- potassium metatantalate (space group Pm-3m, No. 221), (001) in-plane biaxial strain of -1.2%: CHGNet 0.3.0 (machine-learned potential) volume 12.8 Å³ per atom; vs lab value: unstrained KTaO3 (Pm-3m): volume = 12.69 Å³/atom (298 K, diffraction)
- SrZn2Sb2 (strontium zinc antimonide) (space group P-3m1, No. 164): PBE volume 27.8 Å³ per atom; vs lab value: volume = 27.06 Å³/atom (diffraction)
- NiPdZn2 (space group Pmmm): r2SCAN volume 12.8 Å³ per atom
- cadmium(II) telluride, under 3 GPa pressure: PBEsol volume 32.2 Å³ per atom; vs lab value: CdTe (F-43m) at ambient pressure: volume = 34.01 Å³/atom (diffraction)
- Ag2ZnSnS4 (space group I-4): r2SCAN volume 23.0 Å³ per atom
- Li3NbSiN4 (space group I-4, No. 82): r2SCAN volume 11.3 Å³ per atom
- NiHg4 (space group Im-3m): r2SCAN volume 22.4 Å³ per atom
- NaTa2Se4 (space group Imm2): r2SCAN volume 23.1 Å³ per atom
- Na3Hg intermetallic (space group P6_3/mmc, No. 194): r2SCAN volume 28.1 Å³ per atom
- B2 LuAu: PBEsol volume 21.0 Å³ per atom; vs lab value: volume = 21.35 Å³/atom (diffraction)
- ordered Sc0.25In0.5Ga0.25N (space group R-3m, No. 166): LDA volume 11.2 Å³ per atom
- SbAuPdSn (space group P3m1): PBE volume 22.8 Å³ per atom
- Hf2AlNbN4 (hafnium aluminum niobium nitride) (space group I-4m2, No. 119): r2SCAN volume 10.8 Å³ per atom
- TiCuAl intermetallic (space group Cmcm, No. 63), non-spin-polarized: r2SCAN volume 14.3 Å³ per atom
- tantalum oxide trifluoride (space group I-4, No. 82): r²SCAN+rVV10 volume 13.0 Å³ per atom
- Sc2UO5F2 (space group Cmmm, No. 65): r2SCAN volume 15.2 Å³ per atom
- Mg2Ti2CO3 (space group R-3m, No. 166): r2SCAN volume 9.7 Å³ per atom
- BeZnSeTe (space group R3m, No. 160), (0001) in-plane biaxial strain of -3%: PET-MAD-S 1.6 (machine-learned potential) volume 21.6 Å³ per atom
- ErIr2In intermetallic (space group P6_3/mmc, No. 194): r2SCAN volume 19.4 Å³ per atom
- boron nitride (space group P-6m2, No. 187), initially P-6m2: GFN1-xTB (tight binding) volume 9.3 Å³ per atom; vs lab value: BN (F-43m): volume = 5.91 Å³/atom (diffraction)
- Na4H3Cl (space group Pm-3m, No. 221): LDA volume 16.3 Å³ per atom
- U3Rh4Ge4 (space group Immm): r2SCAN volume 18.9 Å³ per atom
- ThIrGe (thorium iridium germanide) (space group Pnma, No. 62): r2SCAN volume 20.6 Å³ per atom
- scandium orthotantalate (space group I4_1md, No. 109): MACE-MPA-0 (machine-learned potential) volume 12.2 Å³ per atom
- Hf5Si3N (space group P6_3/mcm, No. 193): r²SCAN+rVV10 volume 16.1 Å³ per atom
- KZnSb (potassium zinc antimonide) (space group P6_3/mmc, No. 194): PET-OMAD-S (machine-learned potential) volume 30.4 Å³ per atom; vs lab value: volume = 31.24 Å³/atom (diffraction)
- Ac2O2Te (space group I4/mmm, No. 139): r2SCAN volume 24.7 Å³ per atom
- PrBi2O4Cl (space group P4/mmm, No. 123): r²SCAN+rVV10 volume 17.4 Å³ per atom; vs lab value: volume = 17.28 Å³/atom (diffraction)
- TaMoC2 (tantalum molybdenum carbide) (space group P-3m1, No. 164): PBE volume 11.2 Å³ per atom
- Li2CaGeO4 (space group I-42m), +1.5% biaxial strain in the (001) plane: PBEsol volume 10.9 Å³ per atom; vs lab value: unstrained Li2CaGeO4 (I-42m): volume = 10.89 Å³/atom (diffraction)
- YbAuBi intermetallic (space group P6_3mc, No. 186): r2SCAN volume 25.9 Å³ per atom; vs lab value: YbAuBi (F-43m): volume = 26.74 Å³/atom (diffraction)
- Ba2IrH4 (barium iridium hydride) (space group I4/mmm, No. 139): r2SCAN volume 18.0 Å³ per atom